Computed values

| Crystal | Space group | System | lab value | Functional | Calculated bandgap energy [eV] |
|---|---|---|---|---|---|
| CaZnO2 | I4_1/amd, no. 141 | - | - | DFT-PBEsol | 2.4 |
| otavite (CdCO3) | R-3c, no. 167 | uniaxial strain ε = +0.75% along [0001] | - | optB88-vdW | 2.8 |
| half-Heusler ZrIrSb | - | NM calculation | ZrIrSb (F-43m): optical gap = 1.9 eV (diffuse reflectance) | DFT-r2SCAN | 1.7 |
| PbSi3O8 | Immm, no. 71 | - | - | PBEsol0 | 4.5 |
| K4Ba3V4O15 | R-3m | - | - | r2SCAN+U | 3.4 |
| KLiF2 | Pna2_1, no. 33 | - | - | DFT-r2SCAN | 7.3 |
| ScBiO3 | Pm-3m, no. 221 | - | - | DFT-r2SCAN | 1.1 |
| CrW3N6 | C2/m, no. 12 | - | - | DFT-r2SCAN | 0.5 |
| HgCd2F6 | Immm, no. 71 | - | - | DD-r2SCANH with spin-orbit coupling | 6.1 |
| B1 YS | - | - | band gap = 0 eV (a metal, no gap) | HSEsol | 0.0 |
| InBPSb | R3m, no. 160 | ε_biax = +3% in the (0001) plane | - | HSE06@PBE | 1.0 |
| CsPbI3 | R-3, no. 148 | - | - | r2SCAN+rVV10 | 3.4 |